{"formula": "K2AmF6", "sg": "Immm, no. 71", "xc": "r²SCAN", "ΔEf [eV atom⁻¹]": -3.4}
{"formula": "Sc4SiAsSe2", "sg": "P2/m, no. 10", "xc": "r²SCAN", "ΔEf [eV atom⁻¹]": -1.6}
{"formula": "Ti2Ru3Ga", "sg": "P4/mmm", "xc": "rVV10", "ΔEf [eV atom⁻¹]": -0.6}
{"formula": "CaMg3Ga", "sg": "P2_1/m, no. 11", "xc": "r²SCAN", "ΔEf [eV atom⁻¹]": -0.2}
{"formula": "RbTcH2Cl8", "sg": "P-1, no. 2", "xc": "r2SCAN+rVV10", "ΔEf [eV atom⁻¹]": -1.0}
{"formula": "Cs2SnBrCl3I2", "sg": "Fmm2, no. 42", "xc": "r²SCAN", "ΔEf [eV atom⁻¹]": -1.6}
{"formula": "YNiP", "sg": "P63/mmc", "xc": "PET-OMat-S (machine-learned potential)", "ΔEf [eV atom⁻¹]": -1.2}
{"formula": "CmCoH6", "sg": "R-3m, no. 166", "xc": "r²SCAN", "ΔEf [eV atom⁻¹]": -0.4}
{"formula": "YAuPb", "sg": "F-43m, no. 216", "xc": "r²SCAN", "ΔEf [eV atom⁻¹]": -0.8}
{"formula": "Ti5Nb5Mo2", "sg": "C2/m, no. 12", "xc": "r²SCAN", "ΔEf [eV atom⁻¹]": 0.0}
{"formula": "ZrFe3B2", "sg": "P6/mmm", "xc": "r²SCAN", "ΔEf [eV atom⁻¹]": -0.3}
{"formula": "tetragonal PbTiO3", "sg": "P4mm, no. 99", "xc": "PBEsol", "ΔEf [eV atom⁻¹]": -2.4, "measured": "formation enthalpy -1191 kJ/mol (single crystal, 298 K, Knudsen effusion mass spectrometry with DSC heat capacities)"}
{"formula": "Y3ZrAg2", "sg": "P4/mmm", "xc": "r²SCAN", "ΔEf [eV atom⁻¹]": -0.2}
{"formula": "La5YSb6", "sg": "C2/m, no. 12", "xc": "PET-MAD-S 1.6 (machine-learned potential)", "ΔEf [eV atom⁻¹]": -1.5}
{"formula": "CoSb2Te5", "sg": "P3", "xc": "r2SCAN+rVV10", "ΔEf [eV atom⁻¹]": -0.1}
{"formula": "Cs5AgF", "sg": "C2/c, no. 15", "xc": "r²SCAN", "ΔEf [eV atom⁻¹]": -0.7}
{"formula": "CaMg2WN4", "sg": "Pmn2_1, no. 31", "xc": "r²SCAN", "ΔEf [eV atom⁻¹]": -1.1}
{"formula": "In2B2Al3P7", "sg": "R3m, no. 160", "xc": "PET-OMat-S+D3(BJ) (machine-learned potential)", "ΔEf [eV atom⁻¹]": -0.1}
{"formula": "Mg2Co3Si", "sg": "P6_3/mmc, no. 194", "xc": "r²SCAN", "ΔEf [eV atom⁻¹]": -0.2}
{"formula": "half-Heusler TiNiGe", "sg": "F-43m", "xc": "LDA", "ΔEf [eV atom⁻¹]": -0.8}
{"formula": "Mn5GePo3", "sg": "P4/nmm, no. 129", "xc": "r2SCAN+rVV10", "ΔEf [eV atom⁻¹]": -0.3}
{"formula": "Zr6C2B", "sg": "P-31m, no. 162", "xc": "MACE-MPA-0 (machine-learned potential)", "ΔEf [eV atom⁻¹]": -0.5}
{"formula": "Sr2Pt3Sn", "sg": "R-3m, no. 166", "xc": "r2SCAN+D3(BJ)-ATM+SOC", "ΔEf [eV atom⁻¹]": -0.9}
{"formula": "V2SiO4", "sg": "Pmma, no. 51", "xc": "r2SCAN+U", "ΔEf [eV atom⁻¹]": -2.5}
{"formula": "Pt2Se", "sg": "P2_1/m, no. 11", "xc": "r2SCAN+rVV10", "ΔEf [eV atom⁻¹]": -0.2}
{"formula": "Ga2Al4N5P", "sg": "P3m1", "xc": "mBEEF", "ΔEf [eV atom⁻¹]": -1.0}
{"formula": "Bi4Se4Br3Cl", "sg": "Cm", "xc": "rVV10", "ΔEf [eV atom⁻¹]": -0.7}
{"formula": "MgAu2Zn6", "sg": "C2/m", "xc": "r²SCAN", "ΔEf [eV atom⁻¹]": -0.2}
{"formula": "Na2AgSb", "sg": "Cmcm", "xc": "PBEsol", "ΔEf [eV atom⁻¹]": -0.3}
{"formula": "Ba3MgRu2O9", "sg": "P63/mmc", "xc": "r²SCAN", "ΔEf [eV atom⁻¹]": -2.3}
{"formula": "Mg3Pd4Bi", "sg": "R-3m, no. 166", "xc": "r²SCAN", "ΔEf [eV atom⁻¹]": -0.6}
{"formula": "RbTi2V3O12", "sg": "R-3c, no. 167", "xc": "r2SCAN+U", "ΔEf [eV atom⁻¹]": -2.7}